- Cr2NiO4 (Fd-3m, Z = 8, diffraction): conventional cell volume (experimental) 572 Å³
- Nd2C(NO)2 (P-3m1, 7 atoms per cell, powder X-ray diffraction): conventional cell volume (experimental) 109 Å³
- Sr3Ce(PO4)(CO3)3 (daqingshanite-(Ce), R3m, hexagonal axes, 63 atoms per cell, natural mineral): conventional cell volume (experimental) 811 Å³
- Cr7Se8 (C2/m, 30 atoms per cell, diffraction): conventional cell volume (experimental) 559 Å³
- La5Sn3Cl (P63/mcm, Z = 2, diffraction): conventional cell volume (experimental) 550 Å³
- NaInTe2 (I4/mcm, Z = 4, diffraction): conventional cell volume (experimental) 504 Å³
- YCo5 (P6/mmm, Z = 1): conventional cell volume (experimental) 83 Å³
- W5Ge3 (W5Si3 type, I4/mcm, 32 atoms per cell, synthesised at high pressure): conventional cell volume (experimental) 474 Å³
- CH3N3 (P21/c, Z = 8, 93 K, diffraction): conventional cell volume (experimental) 492 Å³
- H14PtC6I2N2O2 (P212121, 108 atoms per cell, 100 K, diffraction): conventional cell volume (experimental) 1350 Å³
- Ba2YNbO6 (Fm-3m, Z = 4, diffraction): conventional cell volume (experimental) 599 Å³
- K3CoF6 (cubic, Fm-3m, 40 atoms per cell): conventional cell volume (experimental) 625 Å³
- V2AlC (MAX phase, P63/mmc, 8 atoms per cell, single crystal): conventional cell volume (experimental) 96 Å³
- KCoB4O6F3 (P21/c, 60 atoms per cell, 100 K, diffraction): conventional cell volume (experimental) 602 Å³
- Cu2ZnSnS4 (I-4, Z = 2, powder X-ray diffraction): conventional cell volume (experimental) 320 Å³
- Al8C3N4 (R-3m, hexagonal axes, Z = 3, X-ray diffraction): conventional cell volume (experimental) 492 Å³
- FeSb2O4 (schafarzikite, P42/mbc, Z = 4): conventional cell volume (experimental) 437 Å³
- NiTe (NiAs type, P63/mmc, 4 atoms per cell): conventional cell volume (experimental) 72 Å³
- ScRuSi (P-62m, 9 atoms per cell): conventional cell volume (experimental) 139 Å³
- NaNb3Te4O16 (P21/m, 48 atoms per cell, diffraction): conventional cell volume (experimental) 676 Å³
- MgHo (cubic, Pm-3m, Z = 1): conventional cell volume (experimental) 53 Å³
- LiCa9MnP7O28 (R3c, hexagonal axes, Z = 6, diffraction): conventional cell volume (experimental) 3450 Å³
- SmN (Fm-3m, 8 atoms per cell, powder): conventional cell volume (experimental) 128 Å³
- AuSn (hexagonal, P63/mmc, 4 atoms per cell): conventional cell volume (experimental) 90 Å³